Al3Ac(10-11) slab (P63/mmc)
functional: r²SCAN
vacuum work function: 3.77 eV

Zn2Hg2CaTe5 (R3m)
functional: PET-MAD-S 1.6 (machine-learned potential)
average volume per atom: 34.1 Å³/atom

rhombohedral lanthanum aluminum oxide (R-3c), [1-100], [11-20] shear strain component = +1.2%
functional: r2SCAN0
calculated E_g: 6.35 eV
experimental value: unstrained LaAlO3 (rhombohedral perovskite, R-3c): band gap = 5.5 eV (single crystal, 300 K, VUV optical absorption)

Ag7Au3 (C2/m)
functional: r²SCAN
shortest interatomic contact: 2.886 Å

ZrSiNbN3 (P3m1)
functional: MACE-MPA-0 (machine-learned potential)
remark: without LO-TO splitting
ω_max(Γ): 616 cm-1

Au2Sr3As4 (C2/m)
functional: r2SCAN+rVV10
remark: metallic, and in good metals electrons carry most of the heat
K/μ: 2.27
longitudinal sound velocity: 3.57 km/s
transverse sound velocity: 1.88 km/s
average elastic wave velocity v_m: 2.10 km/s
Debye temperature T_D: 214 K
κ_min: 0.48 W/m·K

Tl2TiI6O18 (R-3)
functional: HSE06
optical permittivity ε_opt: 4.18
index of refraction: 2.04
birefringence δ: 0.019
reflectance in the transparent region below the gap: 0.118
optical polarizability: 53.4 Å³ per formula unit

Al2S3 (R-3c), at 300 K
functional: r²SCAN
κ_lat: 11 W/m·K
monoisotopic lattice thermal conductivity: 11 W/m·K
lattice thermal conductivity of a polycrystal with 100 nm grains: 7.5 W/m·K
phonon thermal diffusivity D_ph: 5.1 mm²/s
volumetric specific heat at constant volume: 2.05 MJ/(m³ K)
anharmonic phonon linewidth as a percentage of phonon frequency (weighted by heat capacity): 1.2

Ti5AgSb3 (P63/mcm)
functional: r²SCAN
bulk modulus B_0: 111 GPa

Pt2Rh9Cr (P4/mmm)
functional: r²SCAN
ρλ product along the least favorable axis: 6.56 ×10⁻¹⁶ Ω m²
degree of spin polarization of the current: 37 %

PtOF2 (Pca21), F_i
functional: r2SCAN+rVV10 with HSE06 band edges
unpaired electron count at charge +1: 0.00
unpaired electron count at charge 0: 1
unpaired electron count at charge -1: 0.00

PtCa2Se (R-3m)
functional: PBEsol
elastic-constant Debye temperature T_D: 244.6 K

2H-niobium(IV) selenide
functional: r2SCAN+rVV10
energy cost of exfoliation per unit area (ΔE_exf): 22.6 meV/Å^2
exfoliation energy E_exf (dispersion term omitted): 4.58 meV/Å^2

NiAgF3 (Pnma), temp. 300 K
functional: r2SCAN+U
median free path of the heat carriers: 3.8 nm
thermal-conductivity-weighted median phonon group velocity: 1.9 km/s
median phonon scattering time for heat-carrying modes: 2.6 ps

Co3Sc2 (Immm)
functional: r²SCAN
magnetization M: 0.00 μB per atom

C5H5AgO4 (C2/c)
functional: HSE06
calculated direct gap E_g^dir: 4.88 eV
bandgap calculated with spin–orbit coupling (SOC): 4.37 eV

Ag5RhSc6 (Cmmm)
functional: r²SCAN
Sc 3d orbital occupancy per atom: 1.8
mean energy of the filled scandium 3d states measured from the Fermi level: -1.87 eV
Rh 4d orbital occupancy per atom: 8.4
mean energy of the filled rhodium 4d states measured from the Fermi level: -2.67 eV
Ag 4d orbital occupancy per atom: 9.7
mean energy of the filled silver 4d states measured from the Fermi level: -5.39 eV

Sc4Au3In (C2/m)
functional: r²SCAN
a: 8.391 Å
b lattice parameter: 4.846 Å
lattice parameter c: 8.406 Å
density: 9.125 g/cc
mean nearest-neighbor separation: 2.888 Å
average distance from In to its 14 nearest neighbors: 3.150 Å

Pd2LaSbAs (Cmcm), in the LaMn2SbAs lattice
functional: HISS
calculated E_g: 0.00 eV

InB4PSb2As2 (P1)
functional: r²SCAN
remark: doubtful
CBM effective mass: 0.39 mₑ

Ga4SnSb2Se (I-4)
functional: r2SCAN+rVV10
density: 5.43 g/cc
decomposition energy (negative if stable): 58 meV per atom
atomisation energy per atom: 3.20 eV/atom

CuHgAlSe3 (Cm)
functional: AM05
average volume per atom: 24.3 Å³/atom

TaTiO3 (C2)
functional: r2SCAN+U
magnetization M: 0.00 μB per atom

Pt4Zr3P4 (I-42m)
functional: PBEsol
remark: doubtful
mean clamped-ion dielectric constant: 18.38
isotropically averaged refractive index n(λ → ∞): 4.287

Pr3Cu4Sn4 (Immm)
functional: r²SCAN
EPC constant λ: 0.19
proportion of the total e-ph coupling strength λ carried by the three lowest-lying branches: 14 %
T_c (superconducting, no 4f moments): 0.00 K
superconducting transition temperature from an anisotropic calculation without 4f moments: 0.00 K
electronic specific heat coefficient γ including electron-phonon enhancement: 6.2 mJ/(K² mol of formula units)
N(E_F) for both spins: 0.20 per eV per atom

caesium silver bismuth chloride double perovskite, biaxially strained by -1.5% in the (001) plane
functional: vdW-DF-C09
total energy per atom referenced to zero strain: 3.007 meV per atom
average in-plane stress (tensile positive): -1.088 GPa

ZnYLiP2 (P3m1)
functional: r²SCAN
CBM effective mass: 0.50 mₑ

Al3GaN2P2 (P3m1), biaxially strained by -1.5% in the (11-20) plane
functional: r²SCAN
average volume per atom: 15.0 Å³/atom

NiYGe3 (Cmmm)
functional: r²SCAN
imaginary dielectric function ε_2 (interband only) at 3 eV: 15
imaginary dielectric function ε_2 (interband only) at 5 eV: 11

ReTi2O6 (Pbcn)
functional: r²SCAN
maximum on-site magnetic moment: 0.98 μ_B
saturation magnetization: 0.00 T
energy of the lowest non-ferromagnetic order relative to the ferromagnetic state: -161 meV per magnetic atom

AlCo2Si2 (P-3m1), biaxially strained by -2% in the (0001) plane
functional: PBEsol+DMFT
calculated E_g: 0.00 eV

MoTa2 (P4/mmm)
functional: HSE06
average DOS within approximately ±0.4 eV of the Fermi level: 0.775 states/eV per atom